crystal; space group; case; experiment; functional; result
GaAlBP3; P3m1; -; -; PET-OMAD-S (machine-learned potential); entropy at 298.15 K 122.64 J/(mol K)
Dy2NiAs2; No. 166; -; -; PET-OMat, quasi-harmonic to first order, at constant pressure (on a structure that the potential relaxed and DFT didn't); heat capacity at constant pressure at 300 K by a learned potential 121.5 J/(mol K)
YPdSn; No. 62; -; -; a learned potential, quasi-harmonic to first order, at constant pressure, on a structure that the potential relaxed and DFT didn't; heat capacity at constant pressure at 300 K by a learned potential 73.5 J/(mol K)
KF; Fm-3m; -; linear thermal expansion coefficient = 31.4 10⁻⁶/K (300 K), Grüneisen parameter = 1.5, heat capacity = 49.1 J/(mol K) (298 K), standard entropy = 66.57 J/(mol K) (298 K); GGA-PBE; "mean linear thermal expansion coefficient at 300 K 36.33 10⁻⁶/K; mean Grüneisen parameter at 300 K 1.628; heat capacity at constant pressure at 300 K 50.02 J/(mol K); entropy at 298.15 K 69.04 J/(mol K)"
B1 lead(II) selenide (PbSe); -; -; linear thermal expansion coefficient = 19.4 10⁻⁶/K (295 K), Grüneisen parameter = 1.65 (NaCl type), heat capacity = 50.2 J/(mol K) (298.15 K, evaluated compilation), standard entropy = 97.9 J/(mol K) (clausthalite, 298 K); DFT-LDA; "mean linear thermal expansion coefficient at 300 K 17.30 10⁻⁶/K; mean Grüneisen parameter at 300 K 2.071; heat capacity at constant pressure at 300 K 50.66 J/(mol K); entropy at 298.15 K 99.42 J/(mol K)"
Ca2Ni3F12; No. 148; -; -; a learned potential, harmonic, on a structure that the potential relaxed and DFT didn't; "zero-point energy by a learned potential 56.6 meV per atom; vibrational entropy at 298 K by a learned potential 379 J/(mol K)"
RePt; Pmma; -; -; PET-OMAD-S (machine-learned potential); "lowest optical phonon at the zone centre (negative if imaginary) 82.70 cm⁻¹; mean linear thermal expansion coefficient at 300 K 6.986 10⁻⁶/K; mean Grüneisen parameter at 300 K 2.466; heat capacity at constant pressure at 300 K 48.74 J/(mol K); entropy at 298.15 K 73.22 J/(mol K)"
La7Mo7O30; No. 148; -; -; harmonic phonons (r2SCAN+U, with PBEsol+U's Born charges); "mean phonon frequency by r2SCAN+U 351 cm⁻¹; top of the phonon spectrum by r2SCAN+U 877 cm⁻¹; zero-point energy by r2SCAN+U 65.2 meV per atom; harmonic heat capacity at 298 K by r2SCAN+U 845 J/(mol K)"
pyrite-type silicon diphosphide (SiP2); No. 205; -; -; GGA-PBEsol; "lowest optical phonon at the zone centre (negative if imaginary) 168.7 cm⁻¹; mean linear thermal expansion coefficient at 300 K 7.154 10⁻⁶/K; mean Grüneisen parameter at 300 K 1.146; heat capacity at constant pressure at 300 K 62.73 J/(mol K); entropy at 298.15 K 57.93 J/(mol K)"
α-Ti; P63/mmc; at 15 GPa; "Ti (P63/mmc) at ambient pressure: Grüneisen parameter = 1.15 (295 K, from tabulated expansion); Ti (hexagonal, P63/mmc) at ambient pressure: linear thermal expansion coefficient = 8.5 10⁻⁶/K; Ti (α, P63/mmc) at ambient pressure: heat capacity = 6 cal/(mol K) (298.16 K), standard entropy = 30.65 J/(mol K) (298 K)"; PET-OMAD-S (machine-learned potential); "lowest optical phonon at the zone centre (negative if imaginary) 79.82 cm⁻¹; mean linear thermal expansion coefficient at 300 K 5.474 10⁻⁶/K; mean Grüneisen parameter at 300 K 1.005; heat capacity at constant pressure at 300 K 22.92 J/(mol K); entropy at 298.15 K 28.35 J/(mol K)"
CaTiO3; R-3; -; "CaTiO3 (Pnma): heat capacity = 97.6 J/(mol K) (298 K); CaTiO3 (orthorhombic perovskite, Pnma): linear thermal expansion coefficient = 11 10⁻⁶/K (293 K, average over directions), Grüneisen parameter = 1.7 (293 K); CaTiO3 (perovskite, Pnma): standard entropy = 93.63 J/(mol K) (298 K)"; PET-OMAD-S (machine-learned potential); "lowest optical phonon at the zone centre (negative if imaginary) 178.9 cm⁻¹; mean linear thermal expansion coefficient at 300 K 7.578 10⁻⁶/K; mean Grüneisen parameter at 300 K 1.175; heat capacity at constant pressure at 300 K 97.30 J/(mol K); entropy at 298.15 K 90.15 J/(mol K)"
La2Lu3Pd2Ag2; No. 139; element: La; -; PBEsol, harmonic; "ratio of the lowest phonon gap's upper edge to its lower (1 if there is no gap) by PBEsol 1; zero-point energy by PBEsol 15.0 meV per atom; vibrational entropy at 298 K by PBEsol 453.6 J/(mol K); mean frequency of La's vibrations by PBEsol 62 cm⁻¹; mean force constant of La by PBEsol 35 N/m; root-mean-square displacement of La along one axis at 0 K by PBEsol 0.0474 Å"
Ba2SrSb2; P3m1; -; -; PBEsol, harmonic; "ratio of the lowest phonon gap's upper edge to its lower (1 if there is no gap) by PBEsol 1; zero-point energy by PBEsol 15.0 meV per atom; vibrational entropy at 298 K by PBEsol 253.5 J/(mol K)"
KBiF6; R-3; -; -; r2SCAN, harmonic, at constant volume; harmonic heat capacity at 298 K by r2SCAN 172.0 J/(mol K)
Nowotny–Juza lithium zinc arsenide (LiZnAs); -; -; -; PET-OMAD-S (machine-learned potential); "lowest optical phonon at the zone centre (negative if imaginary) 183.0 cm⁻¹; mean linear thermal expansion coefficient at 300 K 17.45 10⁻⁶/K; mean Grüneisen parameter at 300 K 1.371; heat capacity at constant pressure at 300 K 69.48 J/(mol K); entropy at 298.15 K 90.12 J/(mol K)"
Rb2ZrPdAs2; No. 137; -; -; PBEsol, harmonic; "ratio of the lowest phonon gap's upper edge to its lower (1 if there is no gap) by PBEsol 1.11; zero-point energy by PBEsol 22.6 meV per atom; vibrational entropy at 298 K by PBEsol 251.4 J/(mol K); harmonic heat capacity at 298 K by PBEsol 144.6 J/(mol K)"
NaTlTe; No. 129; -; -; r2SCAN+rVV10, quasi-harmonic to first order, at constant pressure, with the electrons' part, if any; heat capacity at constant pressure at 300 K by r2SCAN 76.5 J/(mol K)
MgLu; No. 166; -; -; PET-OMAD-S (machine-learned potential); "mean linear thermal expansion coefficient at 300 K 14.64 10⁻⁶/K; mean Grüneisen parameter at 300 K 1.292; heat capacity at constant pressure at 300 K 48.44 J/(mol K); entropy at 298.15 K 81.14 J/(mol K)"
ZrSnTe; No. 129; element: Te; -; a learned potential, harmonic, on a structure that the potential relaxed and DFT didn't; "ratio of the lowest phonon gap's upper edge to its lower (1 if there is no gap) by a learned potential 1; zero-point energy by a learned potential 26.0 meV per atom; vibrational entropy at 298 K by a learned potential 109.8 J/(mol K); mean frequency of Te's vibrations by a learned potential 122 cm⁻¹; root-mean-square displacement of Te along one axis at 298 K by a learned potential 0.073 Å"
PdAsS; No. 198; -; -; PET-OMAD-S (machine-learned potential); "lowest optical phonon at the zone centre (negative if imaginary) 89.61 cm⁻¹; mean linear thermal expansion coefficient at 300 K 8.788 10⁻⁶/K; mean Grüneisen parameter at 300 K 1.316; heat capacity at constant pressure at 300 K 69.84 J/(mol K); entropy at 298.15 K 90.81 J/(mol K)"
K4BeP2; No. 166; -; -; PET-OMAD-S (machine-learned potential); entropy at 298.15 K 268.17 J/(mol K)
Hg2CrO5; No. 2; -; -; r2SCAN+U+rVV10, harmonic; "ratio of the lowest phonon gap's upper edge to its lower (1 if there is no gap) by r2SCAN+U 1.08; zero-point energy by r2SCAN+U 62.7 meV per atom; vibrational entropy at 298 K by r2SCAN+U 221.6 J/(mol K)"
NiBeAs; No. 216; element: Be; -; a learned potential, harmonic, at constant volume, on a structure that the potential relaxed and DFT didn't; harmonic heat capacity at 298 K by a learned potential 66.3 J/(mol K)
ferrous oxide (FeO); No. 166; -; FeO (wüstite, Fm-3m): standard entropy = 60.75 J/(mol K) (298.15 K, actual composition about Fe0.95O); a learned potential, harmonic, on a structure that the potential relaxed and DFT didn't; "ratio of the lowest phonon gap's upper edge to its lower (1 if there is no gap) by a learned potential 1.32; zero-point energy by a learned potential 56.1 meV per atom; vibrational entropy at 298 K by a learned potential 47.2 J/(mol K)"
niobium dioxide fluoride (NbO2F); No. 156; -; -; r2SCAN, harmonic; "ratio of the lowest phonon gap's upper edge to its lower (1 if there is no gap) by r2SCAN 1; zero-point energy by r2SCAN 63.6 meV per atom; vibrational entropy at 298 K by r2SCAN 85.2 J/(mol K); harmonic heat capacity at 298 K by r2SCAN 78.0 J/(mol K)"
CsLi2Cl3; No. 44; element: Cs; -; a learned potential, harmonic, on a structure that the potential relaxed and DFT didn't; "ratio of the lowest phonon gap's upper edge to its lower (1 if there is no gap) by a learned potential 1.43; zero-point energy by a learned potential 34.6 meV per atom; vibrational entropy at 298 K by a learned potential 211.2 J/(mol K); mean frequency of Cs's vibrations by a learned potential 56 cm⁻¹; root-mean-square displacement of Cs along one axis at 298 K by a learned potential 0.163 Å"
BaMg2P2; No. 164; element: Ba; -; a learned potential, harmonic, on a structure that the potential relaxed and DFT didn't; "ratio of the lowest phonon gap's upper edge to its lower (1 if there is no gap) by a learned potential 1; zero-point energy by a learned potential 39.0 meV per atom; vibrational entropy at 298 K by a learned potential 143.0 J/(mol K); mean frequency of Ba's vibrations by a learned potential 92 cm⁻¹; root-mean-square displacement of Ba along one axis at 298 K by a learned potential 0.090 Å"
MgTcB4; Immm; -; -; PBEsol, harmonic; "ratio of the lowest phonon gap's upper edge to its lower (1 if there is no gap) by PBEsol 1.14; zero-point energy by PBEsol 96.2 meV per atom; vibrational entropy at 298 K by PBEsol 72.6 J/(mol K); harmonic heat capacity at 298 K by PBEsol 91.8 J/(mol K)"
TiRuSb2; No. 164; element: Sb; -; a learned potential, harmonic, at constant volume, on a structure that the potential relaxed and DFT didn't; harmonic heat capacity at 298 K by a learned potential 94.0 J/(mol K)
GaBAs2; No. 115; -; -; PET-OMAD-S (machine-learned potential); "lowest optical phonon at the zone centre (negative if imaginary) 106.5 cm⁻¹; mean linear thermal expansion coefficient at 300 K 5.755 10⁻⁶/K; thermal expansion coefficient across the c axis at 300 K 5.003 10⁻⁶/K; thermal expansion coefficient along the c axis at 300 K 7.258 10⁻⁶/K; mean Grüneisen parameter at 300 K 0.809; heat capacity at constant pressure at 300 K 84.72 J/(mol K)"
ordered BSe0.5S0.5; No. 166; -; -; a learned potential, quasi-harmonic to first order, at constant pressure, on a structure that the potential relaxed and DFT didn't; heat capacity at constant pressure at 300 K by a learned potential 33.6 J/(mol K)
B2 PdIn; -; -; -; GGA-PBE; "mean linear thermal expansion coefficient at 300 K 19.96 10⁻⁶/K; mean Grüneisen parameter at 300 K 2.984; heat capacity at constant pressure at 300 K 52.04 J/(mol K); entropy at 298.15 K 93.24 J/(mol K)"